With DFT-r2SCAN, we obtain for orthorhombic lead(II) zirconate a S11 at 0 K of 6.90 1/TPa, a S22 at 0 K of 5.07 1/TPa, a S33 at 0 K of 5.35 1/TPa, a S12 at 0 K of -1.64 1/TPa, a S13 at 0 K of -1.21 1/TPa and a S23 at 0 K of -1.64 1/TPa. With r²SCAN+rVV10, we obtain for Na2HgSnTe4 (C2) a principal component of the electric field gradient at the tin site of 4.35 ×10²¹ V/m² and an asymmetry parameter η of the Sn EFG tensor of 0.05. With DFT-r2SCAN, we obtain for tetragonal RuCoHfSc (P4mm) a bulk modulus B_0 of 148 GPa. Calculations on a C-on-N substitution in tetragonal Al2GaInN4 (P-42c) (1 in 16) with DFT-PBEsol (remark: doubtful) yield a total spin moment per cell of 0.333 μB and a largest local spin magnetic moment μ_spin of 0.116 μB. Experimentally, ScCuBaS3 (Cmcm) has a band gap of 2.06 eV (powder, diffuse reflection spectroscopy). With DFT-HSE06, we obtain for orthorhombic ScCuBaS3 (Cmcm) a calculated E_g of 1.77 eV. With r²SCAN with HSE06 band edges, we obtain for a Tb-on-Pd substitution in rhombohedral PdZnF6 (R-3) (remark: further charges may be stable) an emission bandwidth at 300 K for electron capture by a center of charge 0 of 0.62 eV. With DFT-r2SCAN, we obtain for Rh2Sn6Ge (P-3m1) a net magnetization of 0.00 μB/atom. With r²SCAN+rVV10, we obtain for Sc(0001)/1L HfSe2 an energy per unit area to separate the interface into unrelaxed slabs of 2.095 J/m^2, a monolayer–substrate separation of 2.173 Å, a contact work function of 3.680 eV and a ΔE_vac on adding the sheet of 1.089 eV. Calculations on tetragonal Bi2Sc2Sr2P (I4/mmm) with r²SCAN+rVV10 yield a bare intraband plasma frequency ħω_p of 2.15 eV, a lowest of the three principal unscreened plasma energies of 0.99 eV, a lowest volume plasmon energy E_p of 13.07 eV, a solar absorptance α_s (opaque) of 62 %, a daylight transmittance of a 10 nm film of 36 % and a spectral width of the indefinite-permittivity range of 0.00 eV. Calculations on a (201)-oriented tetragonal Sn5Ca2Te8 surface (P4/mmm) with DFT-r2SCAN (remark: perhaps lowered by a distortion) yield a surface formation energy of 0.21 J/m^2. With AMSET without the carriers' screening of phonons (r²SCAN's bands fitted to HSE06's, with spin-orbit coupling), we obtain for orthorhombic Sn2PbTe3 (Cmc21) (temperature: 600, bands: hse06, carriers: holes, doping: 19) a ratio of POP to total scattering rate for holes in the pristine crystal at T = 600 K of 83 %, a polar optical phonon scattering rate of holes in the pure crystal at 600 K of 82.8 per ps, an AMSET electrical conductivity at 600 K for a hole concentration of 10¹⁹ cm⁻³ of 120 S/cm and a thermoelectric power from AMSET for 10¹⁹ holes/cm³ at 600 K of 315 μV K⁻¹. With DFT-HSE06, we obtain for tetragonal Zn2Ni5Ge (I4/mmm) a calculated E_g of 0.00 eV. With r²SCAN+rVV10, we obtain for monoclinic Y4O5 (P2) (remark: the magnetic order is undecided) a net magnetization of 0.03 μB/atom. With r²SCAN+rVV10, we obtain for ScPSe2S2 (P-1) (at 600 K) a 50% thermal conductivity accumulation frequency at 100 nm grain size of 38 1/cm and a 90% thermal conductivity accumulation frequency at 100 nm grain size of 136 1/cm. With DFT-r2SCAN, we obtain for tetragonal CoMnCaP2 (I-4m2) a bare intraband plasma frequency ħω_p of 2.90 eV, a lowest of the three principal unscreened plasma energies of 2.82 eV, a lowest volume plasmon energy E_p of 18.19 eV, a solar absorptance α_s (opaque) of 53 %, a daylight transmittance of a 10 nm film of 36 % and a spectral width of the indefinite-permittivity range of 0.00 eV. With DFT-r2SCAN, we obtain for triclinic Sn4In7Sr (P-1) a N(E_F) including spin-orbit coupling of 0.37 per eV per atom. Calculations on Sr2ZnGa (P4/mmm) with DFT-r2SCAN yield an absolute value of eQV_zz/h at the zinc nucleus of 3.15 MHz, a highest ν_NQR(Zn) of 0.944 MHz, a principal component of the electric field gradient at the gallium site of -3.80 ×10²¹ V/m², an asymmetry parameter η of the Ga EFG tensor of 0.00, an absolute value of eQV_zz/h at the gallium nucleus of 15.7 MHz and a highest ν_NQR(Ga) of 7.86 MHz. With DFT-r2SCAN, we obtain for hexagonal Fe2Mn3Ge3 (P63/mcm) a net magnetization of 1.82 μB/atom. Calculations on orthorhombic PdPt2Si (Fmmm) with r²SCAN+SOC yield a heat of formation of -0.50 eV atom⁻¹. With r²SCAN+U shifted to the HSE06 gap, we obtain for monoclinic SnFeLaCaO6 (Pc) a direct-transition absorption onset at α = 1 × 10⁴ cm⁻¹ of 3.88 eV, a calculated absorption edge offset above E_g of 0.08 eV, a direct-transition absorption onset at α = 10 × 10⁴ cm⁻¹ of 4.51 eV, a direct contribution to the absorption coefficient at 589 nm of 0.00 per μm and a η_max of an ideal 0.5 μm thick solar cell (direct transitions only) of 0.1 %. With SOGGA11, we obtain for a neutral Fe-on-Ni antisite defect in tetragonal NiRhFeMo (I-4m2) (36-atom cell, from the pure elements) (remark: doubtful: it includes the strain energy of another functional's geometry) a formation enthalpy of 0.21 eV. With DFT-r2SCAN, we obtain for Y2NiSi3 (Fmmm) a calculated E_g of 0.00 eV. With HSE06 with spin-orbit coupling where it matters, at 300 K, we obtain for hexagonal In2SrAs2 (P63/mmc) an n-type DOS effective mass m_d* at the HSE06 level of 0.04 m₀. Calculations on Sr6Ir(CN2)2N3 (P21212) with DFT-r2SCAN yield an Ir-projected spin moment magnitude from a calculation with spin-orbit coupling of 0.65 μB.